DFT results

## MoTe2 with 20% MoSe2, doped with 10^18.98 cm⁻³ Ti, grown at 760 °C with anion share 0.8
VASP (PBEsol with hybrid band edges) results
log10 of the solubility limit in cm⁻³: 19.13
dopant chemical potential relative to saturation: -0.0582 eV

## AgAlSi (P4/nmm)
PET-OMAD-S (machine-learned potential) results
min. optical phonon freq. at Γ (imag. as negative): 30.63 cm-1

## NbMo2 (P-3m1)
PBEsol results
min. optical phonon freq. at Γ (imag. as negative): 204.1 cm-1
ab-plane electron-phonon resistivity at 300 K: 4.275 micro-ohm cm
c-axis ρe-ph at 300 K: 4.170 micro-ohm cm
dimensionless electron–phonon coupling λel-ph: 0.275
electronic mean free path ℓ at 300 K: 17.32 nm

## Al2PAs (P3m1), biaxially strained by +2.4% in the (0001) plane
LDA results
cell volume per atom: 22.0 Å³/atom

## Pb2TiSnO6 (Pmm2), +3.38% [100]/[001] shear strain
LDA results
directionally averaged hole effective mass (harmonic mean): 0.557 m_e

## Pb4TeS3 (Pm-3m)
PBEsol results
crystallographic density Dx: 7.884 g/cm^3
average distance from each atom to its closest neighbor: 3.026 Å
a: 6.052 Å
average distance between Te and its 6 nearest neighbours: 3.026 Å
average distance between S and its 6 nearest neighbours: 3.026 Å

## Mo3Ag (Pm-3n)
MACE-MPA-0 (machine-learned potential) results
G_VRH: 63.97 GPa
Hill Young's modulus EH: 177.9 GPa
single-crystal elastic constant C11: 412.8 GPa
single-crystal elastic constant C12: 199.0 GPa
single-crystal elastic constant C44: 44.77 GPa
ν (Hill average): 0.390

## Cs4IBr3 (Im-3m)
PBE results
calculated electronic band gap: 4.26 eV

## Na2Mn2CuP2Cl (P4/nmm)
r2SCAN+rVV10 results
crystallographic density Dx: 3.67 g/cm^3
decomposition energy ΔEd (compound minus competing phases): 34 meV/atom
atomisation energy per atom: 3.63 eV/atom
Fermi-level density of states: 0.04 per eV per atom

## CdI2-type palladium ditelluride, pressure: 2 GPa
r2SCAN results
cell volume per atom: 24.2 Å³/atom
measured: PdTe2 (P-3m1) at ambient pressure: volume = 23.90 Å³/atom (113 K, diffraction)

## (PF3)(P2O2F4) (P1)
HSE06 results
calculated minimum direct band gap: 6.90 eV

## Sc4H7 (P-43m)
r2SCAN results
crystallographic density Dx: 2.87 g/cm^3
decomposition energy ΔEd (compound minus competing phases): 11 meV/atom
atomisation energy per atom: 3.65 eV/atom
Fermi-level density of states: 0.19 per eV per atom

## strontium digallide (P6/mmm)
r2SCAN results
cell volume per atom: 25.7 Å³/atom

## Ca2Ru3Rh3B4 (P6/mmm)
r2SCAN results
cell volume per atom: 13.1 Å³/atom

## Pb3GeSi8 (Cm)
PBEsol results
average distance between Pb and its 4 nearest neighbours: 2.627 Å

## Ni3Sb4O6F6 (I-43m)
r2SCAN results
highest magnetic moment on any atom: 1.67 μB
saturation magnetic polarisation Js: 0.00 T
E(lowest non-FM order) − E(FM): -84 meV per magnetic atom